Computed values

## pyrite-type tin dioxide (SnO2) in Pa-3, no. 205
PBEsol results
lowest optical phonon at the zone centre (negative if imaginary): 93.42 cm⁻¹
mean linear thermal expansion coefficient at 300 K: 5.155 10⁻⁶/K
mean Grüneisen parameter at 300 K: 1.165
heat capacity at constant pressure at 300 K: 56.94 J/(mol K)
entropy at 298.15 K: 55.83 J/(mol K)
lab value: SnO2 (P42/mnm): linear thermal expansion coefficient = 3.4 10⁻⁶/K (298 K), Grüneisen parameter = 0.88, heat capacity = 52.59 J/(mol K) (298.15 K, evaluated compilation), standard entropy = 49 J/(mol K) (298 K)

## Al5GaN5Sb in R3, no. 146
PET-OMAD-S (machine-learned potential) results
lowest optical phonon at the zone centre (negative if imaginary): 118.5 cm⁻¹
mean linear thermal expansion coefficient at 300 K: 5.232 10⁻⁶/K
mean Grüneisen parameter at 300 K: 0.927
heat capacity at constant pressure at 300 K: 219.8 J/(mol K)
entropy at 298.15 K: 196.2 J/(mol K)

## GaCuGe in F-43m, no. 216
PBEsol results
lowest optical phonon at the zone centre (negative if imaginary): 146.9 cm⁻¹
mean linear thermal expansion coefficient at 300 K: 16.66 10⁻⁶/K
mean Grüneisen parameter at 300 K: 1.888
heat capacity at constant pressure at 300 K: 74.40 J/(mol K)
entropy at 298.15 K: 112.47 J/(mol K)

## TiSi2-type Al2Ru
LDA results
lowest optical phonon at the zone centre (negative if imaginary): 135.5 cm⁻¹
mean linear thermal expansion coefficient at 300 K: 7.881 10⁻⁶/K
mean Grüneisen parameter at 300 K: 1.683
heat capacity at constant pressure at 300 K: 64.77 J/(mol K)
entropy at 298.15 K: 64.44 J/(mol K)
lab value: heat capacity = 62.01 J/(mol K) (orthorhombic TiSi2 type, ceramic, 300 K, laser flash)